[r2SCAN] K2LiBi (space group P6/mmm): V/N = 46.8 A^3/atom
[PBEsol] Nb3MoN4 (space group P-6m2): softest optical mode frequency at q = 0 (negative if unstable) = 115.0 cm^-1, basal-plane resistivity due to electron-phonon scattering at 300 K = 25.80 μΩ cm, phonon-limited resistivity along the c axis at 300 K = 107.1 μΩ cm, electron-phonon coupling parameter = 0.419, 300 K electron mean free path = 6.043 nm
[PBE] HfV2 (space group P6/mmm): total magnetic moment per atom = 0.00 μ_B/atom
[MACE-MPA-0 (machine-learned potential)] ZrPtGe (space group F-43m), +1% equibiaxial strain in (111): V/N = 20.0 A^3/atom [measured: unstrained ZrPtGe (Pnma): volume = 16.91 Å³/atom (295 K, diffraction)]
[PBE] InGaN2 (space group P3m1), -3% equibiaxial strain in (0001): calculated E_gap = 0.16 eV [measured: In0.5Ga0.5N (alloy, wurtzite, P63mc): band gap = 1.75 eV (film, 295 K, optical absorption)]
[r2SCAN] (H3O)ZnAsO4 (space group P1): crystal density = 3.38 g/cm³, E_coh = 3.81 eV atom⁻¹ [measured: (H3O)ZnAsO4 (koritnigite, P-1): density = 3.54 g/cm³]
[AM05] CsRb3F4 (space group Pm-3m): conduction-band effective mass = 0.46 mₑ
[r2SCAN] Ac2SnTe (space group R-3m): crystal density = 7.29 g/cm³, ΔE vs. competing phases = 11 meV atom⁻¹, E_coh = 4.54 eV atom⁻¹, total DOS at the Fermi energy = 0.10 per eV per atom
[G0W0 from r2SCAN] BaMgNH (space group P4/nmm): calculated direct–fundamental quasiparticle gap difference (G₀W₀, electron–hole interaction neglected) = 0.04 eV
[r2SCAN] CdZnO2 (space group R3m), -1.5% biaxial strain in the (10-10) plane: calculated E_gap = 0.36 eV
[r2SCAN] PrBi2AuO4 (space group P4/mmm) (remark: 4f levels left out): calculated E_gap = 1.34 eV
[r2SCAN] SiSn (space group P63mc), +1.5% equibiaxial strain in (0001): V/N = 27.9 A^3/atom
[PBE] Ti5SiSb2 (space group I4/mcm): bulk modulus = 123 GPa
[MACE-MPA-0 (machine-learned potential)] hexagonal NbB2, +1% strain along [0001], no Poisson relaxation: E_strain = 1.085 meV atom⁻¹, stress along the uniaxial loading direction (positive for tension) = 3.644 GPa
[PBE] NiCu2Al (space group P2/m): V/N = 12.2 A^3/atom
[r2SCAN+rVV10] CuSiO3 (space group Pmma): calculated direct band gap = 2.10 eV [measured: CuSiO3 (dehydrated dioptase, R-3): band gap = 3.52 eV (powder, 300 K, UV-VIS reflectance)]
[r2SCAN+U fit to orders] AgFe2OF5 (space group Pmma): magnon band width W_mag (fit to spin configurations) = 71 meV, Curie-Weiss temperature from energy mapping = -766 K, magnon velocity v_m by energy-mapping analysis = 21.1 km/s, mean-field Néel temperature T_N from energy mapping = 702 K
[anisotropic Eliashberg theory in r2SCAN] CdSn3P8 (space group R-3): r2SCAN superconducting critical temperature from the anisotropic Eliashberg equations = 0.0 K
[PBEsol] Zr3Si (space group Pm-3m): formation energy from the elements = -0.43 eV atom⁻¹ [measured: Zr3Si (P42/n): formation enthalpy = -52 kcal/mol (single crystal, 298.15 K)]
[r2SCAN+rVV10] Na2HgO2 (space group I4/mmm): calculated Kane parameter E_p for the transition across the lowest direct bandgap = 0.00 eV
[PBE] BeZnSe2 (space group R3m), +1.5% equibiaxial strain in (0001): calculated E_g (direct) = 2.330 eV
[DD-r2SCANH with spin-orbit coupling] SrBiS2Br (space group Pnma): DD-r2SCANH minimum direct gap minus fundamental gap = 0.00 eV
[PBEsol] CsRbAu2Te2 (space group Pmm2), 1:1 superlattice: average distance from Cs to its 12 nearest neighbors = 3.909 Å
[r2SCAN+rVV10] Li2YBi2 (space group P-3m1): minimum plasma energy over polarizations = 3.26 eV, flat-surface solar absorptance = 60 %
[PBEsol] cubic V3Si: V/N = 12.6 A^3/atom [measured: volume = 13.30 Å³/atom (diffraction)]
[PET-OMAD-S (machine-learned potential)] alpha-Hf: C44 = 41.09 GPa, maximum phonon frequency at Γ (simulation cell) = 118.9 cm^-1, ν_VRH = 0.294, polycrystalline P-wave velocity = 3.372 km/s, speed of sound (shear waves, polycrystal) = 1.821 km/s, Θ_D (elastic) = 216.8 K [measured: C44 = 55.7 GPa (hcp, 298 K), Poisson's ratio = 0.3 (97.0 wt% Hf, 2.8 wt% Zr), longitudinal speed of sound = 3840 m/s (polycrystal), transverse speed of sound = 2000 m/s (hcp), Debye temperature = 252 K (compiled low-temperature limit)]
[r2SCAN+U] Li5Ni2F12 (space group C2): crystal density = 3.55 g/cm³, ΔE vs. competing phases = 41 meV atom⁻¹
[PET-OMAD-S (machine-learned potential)] Ga2AlP3 (space group Imm2), H_i (q = 0) center, relative to the pure elements, supercell of 30 atoms: energy of formation = 0.96 eV
[r2SCAN] Ga2PAs (space group R-3m), at the lattice parameters of Al2PAs: DOS within ~0.2 eV of E_F = 0.444 states/eV per atom, Fermi velocity averaged over the Fermi surface = 8.199 10⁵ m/s
[r2SCAN] MnFe4 (space group R-3m): V/N = 12.6 A^3/atom
[r2SCAN+rVV10] Hf4C2NCl2 (space group P-3m1): minimum plasma energy over polarizations = 0.88 eV, flat-surface solar absorptance = 43 %, quasi-static Q_LSPR (−ε_1/ε_2) at 633 nm = 0.00, reflectivity R(λ = 633 nm) = 55 %, polarization-dependent reflectance difference (633 nm) = 37 points
[PBEsol] Ru3Rh (space group P-6m2): bulk modulus = 333 GPa